{"formula": "NiRuScSi2", "sg": "I-4m2", "xc": "r2SCAN", "DOS within ~0.2 eV of EF [states/eV per atom]": 0.435}
{"formula": "Rh2AgSi", "sg": "P4/mmm", "xc": "r2SCAN", "DOS within ~0.2 eV of EF [states/eV per atom]": 0.446, "average vF [10⁵ m/s]": 5.407, "isotropically averaged Drude plasma energy [eV]": 5.584, "Drude plasma frequency for light polarized in the basal plane [eV]": 6.009, "Drude plasma energy ħω_p along the c axis [eV]": 4.618, "ρ × λ (directional average) [10⁻¹⁶ Ω m²]": 10.93}
{"formula": "Ru2GaAl", "sg": "Fm-3m", "xc": "SOGGA", "DOS within ~0.2 eV of EF [states/eV per atom]": 0.815, "average vF [10⁵ m/s]": 5.115}
{"formula": "BaAsF", "sg": "Cmcm", "xc": "optB88-vdW", "remark": "doubtful", "DOS within ~0.2 eV of EF [states/eV per atom]": 0.171}
{"formula": "AlTi", "sg": "Pmma", "case": "(0 1 0) slab, film thickness 17.4 Å", "xc": "LDA", "DOS within ~0.2 eV of EF [states/eV per atom]": 1.132}
{"formula": "HfZrLiZn", "sg": "P4mm", "xc": "PBEsol", "DOS within ~0.2 eV of EF [states/eV per atom]": 0.945, "average vF [10⁵ m/s]": 2.464, "G_VRH [GPa]": 31.32, "VRH-averaged elastic modulus E [GPa]": 83.95, "second-order elastic constant C11 [GPa]": 109.6, "second-order elastic constant C12 [GPa]": 82.30}
{"formula": "L12 AlNi3", "xc": "MS0", "DOS within ~0.2 eV of EF [states/eV per atom]": 0.375, "average vF [10⁵ m/s]": 3.608, "spin polarization near the Fermi level [%]": -49.41, "largest atomic spin magnetic moment [μ_B]": 0.381, "experiment": "ordered moment 0.075 μB (cubic Cu3Au type (L1_2), for Ni, magnetisation)"}
{"formula": "AgRh2", "sg": "P-3m1", "case": "cell parameters taken from Rh2Pd", "xc": "MGGAC", "DOS within ~0.2 eV of EF [states/eV per atom]": 1.042, "average vF [10⁵ m/s]": 4.020}